DFT results

## rutile ruthenium oxide, +3% equibiaxial strain in (001)
GGA-PBE results
atomic volume: 11.2 A^3/atom
measured: unstrained RuO2 (P42/mnm): volume 10.46 Å³/atom (diffraction)

## Be2Si (Fm-3m)
r²SCAN results
atomic volume: 12.3 A^3/atom

## CdHgZn2S4 (P3m1, no. 156), m/n superlattice, m = 2, n = 2
PET-MAD-S 1.6+D3(BJ) (machine-learned potential) results
atomic volume: 22.2 A^3/atom

## CuHg (Pm-3m)
r²SCAN results
atomic volume: 16.1 A^3/atom

## MoRhB (Pnma, no. 62)
r²SCAN results
atomic volume: 11.6 A^3/atom

## Cs3Ca2Br4Cl3 (I4/mmm)
r2SCAN0 results
atomic volume: 37.7 A^3/atom

## Sr3Nb2S7 (C2/m, no. 12), pressurized to 1 GPa
r2SCAN+rVV10 results
atomic volume: 23.2 A^3/atom

## NiAs-type IrSn
r²SCAN results
atomic volume: 19.4 A^3/atom
measured: volume 19.05 Å³/atom (diffraction)